Calculated properties

Within DFT (r2SCAN), Zr₃O in P6₃22 (+1% biaxial strain parallel to (0001)) is found to have a volume of 18.2 Å^3/atom. When unstrained Zr3O (R-3c) is measured, the volume is 17.83 Å³/atom (diffraction).